{"formula": "Al₂Ta₃C", "sg": "P4₁32", "xc": "r²SCAN", "pressure dependence ∂νi/∂P of the highest-frequency vibration [cm-1/GPa]": 5.1, "Gruneisen parameter of the highest phonon mode": 1.58, "min. Grüneisen γ (modes ≥ 50 cm-1)": 1.3, "elastic bulk modulus [GPa]": 219}
{"formula": "L12 Ir₃Hf", "xc": "r²SCAN", "pressure dependence ∂νi/∂P of the highest-frequency vibration [cm-1/GPa]": 1.6, "Gruneisen parameter of the highest phonon mode": 2.78, "min. Grüneisen γ (modes ≥ 50 cm-1)": 2.4, "elastic bulk modulus [GPa]": 300, "experiment": "bulk modulus 279 GPa (powder, high-pressure X-ray diffraction)"}
{"formula": "Cu₃AgF₆", "sg": "C2/m", "xc": "r²SCAN", "pressure dependence ∂νi/∂P of the highest-frequency vibration [cm-1/GPa]": 11.0, "Gruneisen parameter of the highest phonon mode": 1.11, "min. Grüneisen γ (modes ≥ 50 cm-1)": -1.5, "elastic bulk modulus [GPa]": 49}
{"formula": "ordered W₀.₅Mo₀.₅S₂", "sg": "P6̄m2", "xc": "r²SCAN+rVV10", "pressure dependence ∂νi/∂P of the highest-frequency vibration [cm-1/GPa]": 2.6, "Gruneisen parameter of the highest phonon mode": 0.22, "min. Grüneisen γ (modes ≥ 50 cm-1)": 0.2, "elastic bulk modulus [GPa]": 41}
{"formula": "yttrium platinum borocarbide", "sg": "I4/mmm", "xc": "r²SCAN", "pressure dependence ∂νi/∂P of the highest-frequency vibration [cm-1/GPa]": 6.8, "Gruneisen parameter of the highest phonon mode": 1.08, "min. Grüneisen γ (modes ≥ 50 cm-1)": 0.81, "elastic bulk modulus [GPa]": 217}
{"formula": "Heusler InZrAu₂", "xc": "r²SCAN", "pressure dependence ∂νi/∂P of the highest-frequency vibration [cm-1/GPa]": 2.8, "Gruneisen parameter of the highest phonon mode": 2.90, "min. Grüneisen γ (modes ≥ 50 cm-1)": 2.6, "elastic bulk modulus [GPa]": 138}
{"formula": "FeTaSi", "sg": "Pnma", "xc": "r²SCAN", "pressure dependence ∂νi/∂P of the highest-frequency vibration [cm-1/GPa]": 2.7, "Gruneisen parameter of the highest phonon mode": 1.25, "min. Grüneisen γ (modes ≥ 50 cm-1)": 1.02, "elastic bulk modulus [GPa]": 195}
{"formula": "GaFe₃Ge₂", "sg": "P6/mmm", "xc": "r²SCAN", "pressure dependence ∂νi/∂P of the highest-frequency vibration [cm-1/GPa]": 5.1, "Gruneisen parameter of the highest phonon mode": 2.05, "min. Grüneisen γ (modes ≥ 50 cm-1)": 0.0, "elastic bulk modulus [GPa]": 127}
{"formula": "PrMgPt", "sg": "P-62m", "xc": "r²SCAN", "pressure dependence ∂νi/∂P of the highest-frequency vibration [cm-1/GPa]": 5.0, "Gruneisen parameter of the highest phonon mode": 1.46, "min. Grüneisen γ (modes ≥ 50 cm-1)": 1.31, "elastic bulk modulus [GPa]": 81}
{"formula": "BaSr2GaO4F", "sg": "I4/mcm", "xc": "r²SCAN", "pressure dependence ∂νi/∂P of the highest-frequency vibration [cm-1/GPa]": 5.8, "Gruneisen parameter of the highest phonon mode": 0.84, "min. Grüneisen γ (modes ≥ 50 cm-1)": 0.1, "elastic bulk modulus [GPa]": 96}